Calculated properties

- C24H22CuN4O8 (space group P-1): HSE06 calculated minimum direct band gap 3.93 eV
- hexagonal AgLa<sub>2</sub>C<sub>3</sub>O<sub>9</sub>F (space group P-6m2): r2SCAN E<sub>f</sub> -2.3 eV per atom
- Sr(NO3)2 (space group Pa-3), Sr vacancy: r2SCAN with HSE06 band edges E<sub>ZPL</sub> (electron capture, initial charge -1) 2.40 eV, lattice relaxation energy for electron capture by the -1 charge state 1.18 eV, avg. phonon energy (e⁻ capture at q = -1) 84 meV, classical barrier for electron capture by multiphonon emission at a center of charge -1 0.32 eV, emission peak energy for radiative electron capture in charge state -1 1.22 eV, luminescence band width at room temperature for capture of an electron by the defect with charge -1 0.77 eV
- trigonal HfMoSi<sub>2</sub>C<sub>4</sub> (space group P3m1): PBEsol E<sub>f</sub> 0.1 eV per atom
- Ba3Au2Zn2 (space group Immm): r2SCAN width of the hyperbolic region 0.00 eV, avg. Im ε<sub>inter</sub> for λ from 800 to 2500 nm 33
- tetragonal KGdCu<sub>2</sub>F<sub>8</sub> (space group I422): r2SCAN+U average volume per atom 14 Å³/atom
- (001) monoclinic Sc<sub>3</sub>ZrO surface (space group Cm), top layer Zr, then Sc and, on the other side, top layer ScZr, then 2 Sc: r2SCAN γ<sub>avg</sub> 1.51 J m-2, tensile surface stress averaged over both faces and all in-plane directions 0.6 N/m
- diopside (CaMgSi2O6) (space group C2/c): SCAN orientation-averaged shear modulus G 73.9 GPa, tensile modulus (isotropic) 183 GPa, Poisson's ratio of a randomly oriented polycrystal 0.240, c<sub>11</sub> 218 GPa, c<sub>12</sub> 77.6 GPa, c<sub>13</sub> 60.8 GPa; vs measured: shear modulus = 67.09 GPa (diopside, single crystal, 298 K, Hill average from single-crystal elastic constants, Brillouin scattering), Young's modulus = 160.3 GPa (diopside), Poisson's ratio = 0.26 (diopside, polycrystal, quasi-isotropic average)
- RbPbTaO4 (space group P21/m): r2SCAN electron effective mass for density of states calculations 3.6 m_e, N<sub>C</sub> (300 K) 1.7e+20 cm^-3, spacing of the two lowest CBs 0.32 eV, hole effective mass 4.0 m_e, valence-band density-of-states effective mass 6.4 m_e, effective DOS N<sub>v</sub> (T = 300 K) 4.1e+20 cm^-3
- tetragonal MoNiPt<sub>2</sub> (space group I4/mmm): r2SCAN ε<sub>1</sub> at 633 nm 12, imaginary permittivity ε″ at 633 nm 37
- monoclinic Hf<sub>4</sub>Co<sub>3</sub>Au (space group Pm): r2SCAN calculated electronic band gap 0.0 eV
- orthorhombic CaAg<sub>2</sub>In<sub>5</sub> (space group Immm): r2SCAN (remark: metallic, and in good metals electrons carry most of the heat) Pugh ratio (K/G) 2.87, longitudinal sound velocity 3.34 km/s, transverse elastic wave velocity v<sub>t</sub> 1.63 km/s, average sound velocity 1.83 km/s, Debye temperature T<sub>D</sub> 188 K, lower limit of lattice thermal conductivity 0.44 W/m·K
- monoclinic Y<sub>2</sub>Ag<sub>2</sub>SeS<sub>3</sub> (space group Cm): r2SCAN electric field gradient V<sub>zz</sub> at Ag 6.40 ×10²¹ V/m², electric field gradient asymmetry η at the silver nucleus 0.08, electric field gradient V<sub>zz</sub> at Se 7.61 ×10²¹ V/m², electric field gradient asymmetry η at the selenium nucleus 0.75
- cubic Laves phase YAl<sub>2</sub>: vdW-DF-cx E<sub>f</sub> -0.6 eV per atom; vs measured: formation enthalpy = -160 kJ/mol (at 298 K, by high-temperature Calvet calorimetry)
- orthorhombic LaZn<sub>2</sub>GaGe (space group Imm2): r2SCAN number of 4s electrons per gallium atom in filled states 1.3, mean energy of the filled gallium 4s states measured from the Fermi level -6.83 eV, number of 4p electrons per gallium atom in filled states 2.5, mean energy of the filled gallium 4p states measured from the Fermi level -3.66 eV, number of 4s electrons per germanium atom in filled states 1.4, mean energy of the filled germanium 4s states measured from the Fermi level -9.09 eV
- orthorhombic LiY(CN<sub>2</sub>)<sub>2</sub> (space group Pbcn): r2SCAN electron effective mass along the a axis 1.4 m_e, m<sub>e</sub>* along b 1.7 m_e, electron mass parallel to the c-axis 1.9 m_e